First-principles data

Ti3Co5Al2 (space group P4/mmm, no. 123), +2.4% biaxial strain in the (001) plane; PBEsol+DMFT; electronic heat capacity coefficient γ: 27.34 mJ/(mol K²)
Ni5Ge, (100) film, about 11 Å thick; PBEsol+DMFT; electronic heat capacity coefficient γ: 38.436 mJ/(mol K²)
NiAgSe3(010) slab (space group C2/m, no. 12), 11.6 Å film; PBEsol+DMFT; electronic heat capacity coefficient γ: 13.845 mJ/(mol K²)
FeNiSe4 (space group C2/m, no. 12); PBEsol+DMFT; electronic heat capacity coefficient γ: 30.378 mJ/(mol K²)
Mg4NiSTe4 (space group I-4); PBEsol+DMFT; electronic heat capacity coefficient γ: 32.02 mJ/(mol K²)
PdCoO2 delafossite; PBEsol+DMFT; electronic heat capacity coefficient γ: 1.236 mJ/(mol K²) [observed: Sommerfeld coefficient 1.28 mJ/(mol K²)]
FePdS2 (space group P-6m2), -2% uniaxial strain along [0001]; PBEsol+DMFT; electronic heat capacity coefficient γ: 11.176 mJ/(mol K²)
Ta7Co (space group Im-3m, no. 229); PBEsol+DMFT; electronic heat capacity coefficient γ: 23.144 mJ/(mol K²)
NiNb2S6 (space group C2/m), sheet, 1 layer; PBEsol+DMFT; electronic heat capacity coefficient γ: 4.734 mJ/(mol K²)
ReFe (space group C2/m, no. 12); PBEsol+DMFT; electronic heat capacity coefficient γ: 6.644 mJ/(mol K²)
NiCu (space group R-3m, no. 166); PBEsol+DMFT; electronic heat capacity coefficient γ: 13.436 mJ/(mol K²)
MoMn2B4 (space group Immm, no. 71); PBEsol+DMFT; electronic heat capacity coefficient γ: 60.242 mJ/(mol K²)